Calculated properties

crystal; symmetry; system; theory; remark; result; measured
Mg2AuIn; Fm-3m; -; GGA-PBEsol; -; lowest zone-center optical phonon frequency (negative if imaginary) 60.04 cm⁻¹; -
PtCoO2; R-3m; +2.4% biaxial strain in the (0001) plane; HSE; -; lowest zone-center optical phonon frequency (negative if imaginary) 167.9 cm⁻¹; -
ZnGa2GeO6; P-3m1; -; r²SCAN+D3(BJ); -; lowest zone-center optical phonon frequency (negative if imaginary) 43.46 cm⁻¹; -
Cu3PSe4; P-43m; -; r²SCAN; -; lowest zone-center optical phonon frequency (negative if imaginary) 58.27 cm⁻¹; -
Si2N2O; Cmc2_1; -; GGA-PBEsol; -; "lowest zone-center optical phonon frequency (negative if imaginary) 177.9 cm⁻¹; mean electronic dielectric constant ε∞ 3.405; long-wavelength index of refraction (isotropic average) 1.845"; refractive index 1.855 (at 589 nm, middle principal value)
BaTe; P6_3/mmc; -; r²SCAN; -; "lowest zone-center optical phonon frequency (negative if imaginary) 64.86 cm⁻¹; lattice thermal conductivity (κxx + κyy + κzz)/3 at room temperature 3.927 W m-1 K-1; basal-plane (⊥ c) lattice thermal conductivity at room temperature 3.378 W m-1 K-1; c-axis component of the lattice thermal conductivity tensor at room temperature 5.026 W m-1 K-1; isotopically pure lattice thermal conductivity κ_pure at room temperature, averaged over x, y and z 3.997 W m-1 K-1"; -
RbSrMg4; F-43m; -; GGA-PBEsol; -; "lowest zone-center optical phonon frequency (negative if imaginary) 90.90 cm⁻¹; e-ph coupling constant 0.421; electronic mean free path at room temperature 6.394 nm"; -
Ta2WMoN4; P3m1; -; PET-OMAD-S (machine-learned potential); -; lowest zone-center optical phonon frequency (negative if imaginary) 90.39 cm⁻¹; -
V8N; Fm-3m; -; HSE; -; lowest zone-center optical phonon frequency (negative if imaginary) -134.9 cm⁻¹; -
NbAg2Au; I4/mmm; -; r²SCAN; -; lowest zone-center optical phonon frequency (negative if imaginary) 108.0 cm⁻¹; -
VSb4; C2/c; -; r²SCAN; doubtful: it relaxed to a cell whose proportions differ from the given one's by over 8%; lowest zone-center optical phonon frequency (negative if imaginary) 50.25 cm⁻¹; -
MgNbZnNi; F-43m; -; SevenNet-l3i5 (machine-learned potential); -; lowest zone-center optical phonon frequency (negative if imaginary) -33.03 cm⁻¹; -
Hf3NbN; Pm-3m; -; PET-OMat-S (machine-learned potential); -; lowest zone-center optical phonon frequency (negative if imaginary) 116.8 cm⁻¹; -
ScZrN2; R-3m; -; PET-MAD-S 1.6 (machine-learned potential); -; lowest zone-center optical phonon frequency (negative if imaginary) 199.8 cm⁻¹; -
YGaF6; Fm-3m; -; r²SCAN; -; lowest zone-center optical phonon frequency (negative if imaginary) -30.43 cm⁻¹; -
Ag2CuAl3; Cmmm; -; HSE12s; -; lowest zone-center optical phonon frequency (negative if imaginary) 67.65 cm⁻¹; -